DFT results

orthorhombic W3NbS8 (Pmm2); r2SCAN+rVV10; maximum ρλ over the transport axes: 217 ×10⁻¹⁶ Ω m²
ScCoGe (Pnma); r2SCAN meta-GGA (remark: metallic, and in good metals electrons carry most of the heat); Pugh ratio (K/G): 1.51; longitudinal speed of sound: 5.88 km s⁻¹; shear wave velocity: 3.49 km s⁻¹; Debye sound velocity vD: 3.86 km s⁻¹; Debye temperature: 462 K; lower limit of lattice thermal conductivity: 1.2 W/mK
NaLiCdTiO4 (I-4), -3% biaxial strain in the (001) plane; DFT (PBEsol); total (electronic + ionic) dielectric constant: 7.7
orthorhombic Ga2Ag2Mg3 (Immm); r2SCAN meta-GGA; Im ε_inter at ħω = 3 eV: 9.6; Im ε_inter at ħω = 5 eV: 2.5
tetragonal AlRuTa (I4mm); PET-MAD-S 1.6 (machine-learned potential); C44: 103.4 GPa; polycrystalline Poisson's ratio ν (Hill average): 0.270; polycrystalline P-wave velocity: 5.188 km s⁻¹; transverse wave speed cT in a polycrystalline solid: 2.911 km s⁻¹; ΘD (elastic): 389.8 K
trigonal ZnMgSeS (P3m1), calculated at 300 K; r2SCAN meta-GGA; phonon thermal conductivity in the a direction inside one 100 nm grain: 6.5 W/mK; lattice thermal conductivity along the b axis within a single 100 nm grain: 6.5 W/mK; c-axis lattice thermal conductivity of a single 100 nm grain: 5.7 W/mK
orthorhombic perovskite MoSrO3 (Imma), (001) biaxial strain, ε = +0.8%; HSE06 hybrid DFT; average volume per atom: 12.4 Å^3/atom
Ti3Al (I4/mmm); r2SCAN meta-GGA; d ln M/d ln V: 4.27; hydrostatic bulk modulus: 109 GPa [observed: Ti3Al (P63/mmc): bulk modulus = 113 GPa]
rhombohedral PtRu (R-3m); r2SCAN meta-GGA; plasma frequency ωp: 7.74 eV; Fermi velocity vF (rms): 6.21 ×10⁵ m/s; figure of merit ρ0λ: 5.37 ×10⁻¹⁶ Ω m²; ħω_p,min: 4.86 eV; highest plasma frequency ωp in any direction: 8.83 eV; resistivity–mean free path product along the best axis: 4.09 ×10⁻¹⁶ Ω m²
hexagonal Rh8Cu4NaO16 (P-6m2); r2SCAN meta-GGA; average surface energy of the equilibrium crystal shape: 0.49 J m-2; proportion of the equilibrium particle surface occupied by the dominant facet type: 71 %; ECS flatness: 4.88; elongation of the Wulff shape: 1; E_f of a 5 nm nanoparticle: -0.800 eV atom⁻¹
tetragonal InNi5BaP2 (P4/mmm); r2SCAN meta-GGA; elastic constant C11: 164 GPa; elastic constant C12: 0.3 GPa; elastic constant C13: 96.6 GPa; elastic constant C33: 123 GPa; elastic constant C44: 55.4 GPa; elastic constant C66: 14.0 GPa
Ca2TiSnSi2O10 (P-1), Al on Si's site, in the growth that favours it most; r2SCAN with HSE06 band edges; defect formation energy ΔHD,q (q = +2, EF = EV): 0.88 eV; defect formation energy ΔHD,q (q = 0, EF = EV): 2.02 eV; defect formation energy ΔHD,q (q = -1, EF = EV): 3.28 eV
hexagonal SrO (P63mc), with the lattice vectors of BaO; EV93; mean clamped-ion dielectric constant: 3.225; directionally averaged long-wavelength refractive index: 1.796; birefringence n∥ − n⊥ relative to the optic axis: 0.064 [observed: unstrained SrO (Fm-3m): electronic permittivity = 3.31 (square of refractive index, labelled sodium D line), refractive index = 1.87 (average index)]
Ag2TiO3 (C2/c), holes; HSE06+SOC; absolute Seebeck coefficient S(T = 300 K) at doping level N = 1e+18 cm⁻³: 665 μV K⁻¹; absolute Seebeck coefficient S(T = 300 K) at doping level N = 1e+19 cm⁻³: 467 μV K⁻¹; absolute Seebeck coefficient S(T = 300 K) at doping level N = 1e+20 cm⁻³: 271 μV K⁻¹; absolute Seebeck coefficient S(T = 300 K) at doping level N = 1e+21 cm⁻³: 105 μV K⁻¹
hexagonal Ce2KSe3 (P63/mmc); r2SCAN+rVV10; average Bader volume of K: 21.9 Å3; average Bader volume of Ce: 22.1 Å3; average Bader volume of Se: 37.2 Å3
rhombohedral SiNH6F (R3m); r2SCAN+D3(BJ) (remark: doubtful); lattice constant c: 14.85 angstrom